formula  symmetry  method  result  experimental value
BiAuCs<sub>2</sub>  Cmcm  HSE06 hybrid DFT  theoretical lowest direct bandgap 1.51 eV  -
NbAs2  C2/m  PET-OMAD-S (machine-learned potential)  average volume per atom 17.8 Å³ per atom  volume = 18.01 Å³/atom (295 K, diffraction)
tetragonal Mn<sub>3</sub>Ge  I4/mmm  r2SCAN meta-GGA  density 7.68 g/cm^3; energy relative to competing phases -9 meV/atom; atomisation energy per atom 3.55 eV per atom; DOS at the Fermi level 0.48 per eV per atom  -
AuLiAs  F-43m  r2SCAN meta-GGA  width of the energy window where the principal components of Re ε differ in sign 0.00 eV; chroma √(a*² + b*²) 43; CIE 1976 lightness (L*) 78; a* (CIE 1976 L*a*b*) 4; CIELAB b* 42; plasma energy (minimum over polarisation directions) 6.18 eV  -